Calculated properties

Within r2SCAN+D4, tetragonal Bi2OSe2 (space group P4/nmm) is found to have a volume of 24.0 Å³/atom.
Within PBEsol, triclinic CsTlCuAgBr3Cl (space group P1) is found to have a volume of 33.3 Å³/atom.
Nb6MnMg (space group Pm-3) (-2.4% uniaxial strain along [111]) was studied in MACE-MPA-0 (machine-learned potential), where its volume equals 17.6 Å³/atom.
fluorite CaF2 (-0.5% [111] uniaxial strain) was studied in r2SCAN, where its volume equals 13.4 Å³/atom. Experiment gives unstrained CaF2 (Fm-3m) a volume of 13.59 Å³/atom (diffraction).
Mg3CdSn2O8 (space group Pm) was studied in PBEsol, where its volume equals 11.6 Å³/atom.
monoclinic (CH4)8(CS2) (space group C2) was studied in r2SCAN+rVV10, where its volume equals 10.1 Å³/atom.
monoclinic Fe7Sn7F34 (space group C2/m) was studied in HSE06 (remark: not the ground state), where its volume equals 14.6 Å³/atom.
MgZrGa6 (space group P4/mmm) was studied in r2SCAN, where its volume equals 17.2 Å³/atom.
hexagonal Zr5In3S (space group P6_3/mcm) was studied in r2SCAN, where its volume equals 21.4 Å³/atom.
monoclinic CoCr2Se3S (space group Cm) was studied in r2SCAN, where its volume equals 18.4 Å³/atom.
Within LDA, RbPb2Br5 (space group I4/mcm) is found to have a volume of 29.4 Å³/atom. Measurements on RbPb2Br5 (I4/mcm) find a volume of 32.05 Å³/atom (diffraction).
orthorhombic ordered ZrSi0.5Ge1.5 (space group Amm2) was studied in PBEsol, where its volume equals 17.3 Å³/atom.